Computed values

r2SCAN+rVV10 gives SrGeTe3 [No. 14] an enthalpy of formation of -0.8 eV atom⁻¹.
DFT-PBEsol gives CaLaCoNi [Amm2] an enthalpy of formation of -0.1 eV atom⁻¹.
r2SCAN-L predicts that ordered Hg0.25Zn0.75S0.5Se0.5 [No. 35] has an enthalpy of formation of -0.7 eV atom⁻¹.
r2SCAN+rVV10 predicts that a random alloy of Bi1.889Au0.111Se3 [R-3m] (remark: The cell didn't keep the structure that is given, since its atoms moved up to 1.3 Å from their sites, so its values are those of a distorted form) has an enthalpy of formation of -0.4 eV atom⁻¹.
DFT (r2SCAN) gives Sr3Pd8Bi [No. 160] an enthalpy of formation of -0.5 eV atom⁻¹.
r2SCAN+rVV10 predicts that MnRh3Sb4 [Aem2] has an enthalpy of formation of -0.4 eV atom⁻¹.
hybrid DFT (HSE06) predicts that BaSbAsO6 [P312] (remark: doubtful: it includes the strain energy of another functional's geometry) has an enthalpy of formation of -1.9 eV atom⁻¹.
DFT (r2SCAN) gives Hf6Al2N [No. 225] an enthalpy of formation of -0.6 eV atom⁻¹.
DFT (r2SCAN) predicts that Zr3InC2Bi [P3m1] has an enthalpy of formation of -0.7 eV atom⁻¹.
SevenNet-0 (machine-learned potential) predicts that TaAgPtPd [No. 119] has an enthalpy of formation of -0.3 eV atom⁻¹.
DFT-PBEsol gives Sn4AsBr5 [No. 12] an enthalpy of formation of -0.7 eV atom⁻¹.
DFT (r2SCAN) gives NbWRuC3 [No. 8] an enthalpy of formation of -0.1 eV atom⁻¹.
DFT (r2SCAN) gives PrRh4Hg2B2 [No. 162] an enthalpy of formation of -0.5 eV atom⁻¹.
DFT (r2SCAN) gives CaEuNCl [R3m] an enthalpy of formation of -1.8 eV atom⁻¹.
DFT (r2SCAN) gives HfTaMnRu [No. 99] an enthalpy of formation of -0.4 eV atom⁻¹.
DFT (r2SCAN) predicts that Al9Si2O16(BO3) [No. 8] has an enthalpy of formation of -3.2 eV atom⁻¹.
DFT (r2SCAN) gives Ba2Cu2FeF12 [No. 2] an enthalpy of formation of -2.9 eV atom⁻¹.
DFT (r2SCAN) gives Ag6GeO4(SO4) [I41/amd] an enthalpy of formation of -0.9 eV atom⁻¹.
SCAN predicts that Pb4V2O4(Se2O5)(SeO3)4 [No. 43] has an enthalpy of formation of -1.4 eV atom⁻¹.
DFT (r2SCAN) gives LaYS3 [P21/m] an enthalpy of formation of -2.5 eV atom⁻¹.
When PdTe2 (P-3m1) is measured, the formation enthalpy is -75.75 kJ/mol (298.15 K, solution calorimetry). DFT-PBEsol predicts that 1T-PdTe2 has an enthalpy of formation of -0.4 eV atom⁻¹.
hybrid DFT (HSE06) predicts that Ca2TcSiO6 [No. 14] has an enthalpy of formation of -2.6 eV atom⁻¹.
rVV10 predicts that AgLa2O3H [No. 71] (remark: doubtful: it includes the strain energy of another functional's geometry) has an enthalpy of formation of -2.1 eV atom⁻¹.
DFT-PBEsol gives Co3Cu5 [No. 123] an enthalpy of formation of 0.1 eV atom⁻¹.
PET-OMat-S (machine-learned potential) gives Cd3MgSe2Te2 [P3m1] an enthalpy of formation of -0.6 eV atom⁻¹.
DFT (r2SCAN) gives Zr2CuAs4 [No. 115] an enthalpy of formation of -0.8 eV atom⁻¹.
DFT (r2SCAN) gives Cs4PdGe2O7 [No. 2] an enthalpy of formation of -1.7 eV atom⁻¹.
r2SCAN+rVV10 gives Na2TlInSe4 [No. 82] an enthalpy of formation of -0.8 eV atom⁻¹.
DFT (r2SCAN) predicts that CaScGaSiO6 [No. 14] has an enthalpy of formation of -3.1 eV atom⁻¹.
r2SCAN+rVV10 predicts that CdMoTe2 [No. 8] has an enthalpy of formation of -0.3 eV atom⁻¹.
Experiment gives Pb2O3 (P21/c) a formation enthalpy of -491.7 kJ/mol (298 K). DFT-PBEsol predicts that Pb2O3 [No. 14] has an enthalpy of formation of -1.0 eV atom⁻¹.
In the lab, Ti2Cu3 (P4/nmm) shows a formation enthalpy of -46.8 kJ/mol (calorimetry). DFT (r2SCAN) predicts that Ti2Cu3 [No. 63] has an enthalpy of formation of -0.1 eV atom⁻¹.